Calculated properties

Calculations on Ni4Si4Ta3 (Immm, orthorhombic) with DFT-r2SCAN yield an atomic volume of 13.0 Å³/atom.
With DFT-HSE06, we obtain for C10H8Br4CdN2(010) (P2_1/c, monoclinic) (H-terminated, with Br, C (out of CN), a half-occupied layer of C, H, a half-occupied layer of C, a half-occupied layer of C, H, a half-occupied layer of C, N (out of CN), H and Br beneath, from the bulk band edges) an E_vac − E_CBM of 1.36 eV.
With DFT-r2SCAN, we obtain for Y2Pd4Ga3Sn (P-4m2) a L* (CIELAB colour) of 79, an a* value of 3, a CIE b* of 11 and a CIELAB chroma C* of 12.
Calculations on BaMnP2Se8 (P-3, trigonal) with r2SCAN+rVV10 yield a transport spin polarisation of 97 %.
With r2SCAN+rVV10, we obtain for GeSb2Se4 (R3m, rhombohedral) a shear modulus of 23.2 GPa, an E of 57.4 GPa, a lateral contraction ratio ν of 0.24, a crystal density of 5.78 g/cm³, a K of 32.7 GPa and a universal anisotropy index A^U of 1.7.
With DFT-HSE06, we obtain for AgBiOSe (P4/nmm, tetragonal) a computed bandgap energy of 1.13 eV. Experiment gives it a band gap of 0.96 eV (powder, optical characterization).
With DFT-r2SCAN, we obtain for TiCo2Pt (P4/mmm) a shortest Co–Co distance of 2.61 Å and a d_NN(Ti–Pt) of 2.61 Å.
With DFT-r2SCAN, we obtain for a neutral Cu vacancy in 2H-CuGaO2 (P63/mmc) (Cu-rich) a ΔE_f without atomic relaxation of 1.41 eV and a net magnetic moment change Δμ of 1 μB.
Calculations on Cu on Zn's site next to a vacancy of O in wurtzite ZnO (P63mc) with PBE0 yield an E_bind for (Cu_Zn-V_O) (q = +2) formed from Cu_Zn (q = 0) + V_O (q = +2) (isolated defects minus complex) of 0.59 eV and an E_bind for (Cu_Zn-V_O) (q = +1) formed from Cu_Zn (q = 0) + V_O (q = +1) (isolated defects minus complex) of 0.91 eV.
Calculations on BiIrTi6 (Pm-3, cubic) ((001) plane strained biaxially by +1.5%, remaining dimensions unchanged) with DFT-r2SCAN yield an average nearest-neighbor distance of 2.542 Å, a shortest Ti–neighbor distance in the first coordination shell of 2.404 Å and a maximum distance from Ti to its first-shell neighbors of 2.447 Å.
Calculations on HfSbSc (I4/mmm, tetragonal) with DFT-r2SCAN yield a wavelength at the reflectance minimum of 490 nm and a reflectivity at the dip wavelength of 34 %.
Calculations on C2SiTi (P-4m2, tetragonal) with DFT-PBEsol yield a ΔE_f of -0.12 eV per atom.
With DFT-r2SCAN, we obtain for As4Hf2Ni2Rh2Ti (Pm, monoclinic) a one-dimensional rms displacement of Hf atoms at 298 K of 0.069 Å, a one-dimensional rms displacement of Ti atoms at 298 K of 0.073 Å, a one-dimensional rms displacement of Ni atoms at 298 K of 0.078 Å, a one-dimensional rms displacement of Rh atoms at 298 K of 0.076 Å and a one-dimensional rms displacement of As atoms at 298 K of 0.072 Å.
Calculations on Co5W (P-62m, hexagonal) with DFT-r2SCAN yield a plasma energy ħω_p of 3.98 eV, a root mean square (RMS) electron velocity on the Fermi surface of 2.69 ×10⁵ m/s, a resistivity–mean free path product (ρλ) of 9.23 ×10⁻¹⁶ Ω m², a minimum plasma energy ħω_p of 3.79 eV, a maximum plasma frequency of 4.35 eV and a product of resistivity and electron mean free path along the most favourable axis of 7.39 ×10⁻¹⁶ Ω m².
Calculations on B2MnZr2 (P4/mbm, tetragonal) with DFT-r2SCAN yield a ΔE_f of -0.56 eV per atom.
Calculations on wurtzite-stannite Cu2GeHgS4 with DFT-r2SCAN yield a computed direct gap E_g,dir of 0.366 eV. When it is measured, the band gap is 1.6 eV (high-temperature orthorhombic).